Computed values

- monoclinic Cr1 O6 V2 (space group Pc): HSE maximum absolute site-projected moment within Cr spheres 2.38 μB, maximum absolute site-projected moment within V spheres 0.79 μB
- YbS2Cl2 (space group P-1): HSE maximum absolute site-projected moment within Yb spheres 0.31 μB
- rhombohedral O12 Sb1 Sc6 (space group R3̄): HSE maximum absolute site-projected moment within O spheres 0.15 μB
- triclinic Cr1 F6 Pb2 (space group P1̄): HSE maximum absolute site-projected moment within Cr spheres 3.10 μB
- MgGaVO4 (space group P4122): HSE maximum absolute site-projected moment within V spheres 1.52 μB
- orthorhombic O11 Sr4 Ti4 (space group Pmm2): HSE maximum absolute site-projected moment within Ti spheres 0.26 μB
- tetragonal Fe5 O8 Zn1 (space group I4̄m2): HSE maximum absolute site-projected moment within Fe spheres 4.05 μB, maximum absolute site-projected moment within O spheres 0.30 μB
- monoclinic Bi2 Ca1 O6 Rh1 (space group P2₁/c): HSE maximum absolute site-projected moment within Rh spheres 0.56 μB, maximum absolute site-projected moment within O spheres 0.10 μB
- rhombohedral Al1 Mg2 S8 Ti3 (space group R3̄m): HSE maximum absolute site-projected moment within Ti spheres 0.81 μB
- monoclinic Cl6 Cr1 Sc1 (space group C2): HSE maximum absolute site-projected moment within Cr spheres 2.76 μB
- rhombohedral Ba3 O6 Rh1 Sr1 (space group R3̄c): HSE maximum absolute site-projected moment within Rh spheres 0.59 μB
- orthorhombic Br2 Co1 O1 (space group Immm): HSE maximum absolute site-projected moment within Co spheres 2.40 μB, maximum absolute site-projected moment within O spheres 0.50 μB, maximum absolute site-projected moment within Br spheres 0.29 μB
- NaMn2O4 (space group Pnma): HSE maximum absolute site-projected moment within Mn spheres 3.31 μB
- rhombohedral Ba1 Ca1 O8 Ru2 (space group R3̄): HSE maximum absolute site-projected moment within Ru spheres 0.83 μB, maximum absolute site-projected moment within O spheres 0.24 μB
- rhombohedral C2 Ni1 O6 Rb2 (space group R3̄m): HSE maximum absolute site-projected moment within Ni spheres 1.77 μB
- orthorhombic O3 V2 (space group Iba2): HSE maximum absolute site-projected moment within V spheres 1.54 μB [observed: O3 V2 (C2/c): ordered moment = 1.2 μB (for V, neutron diffraction)]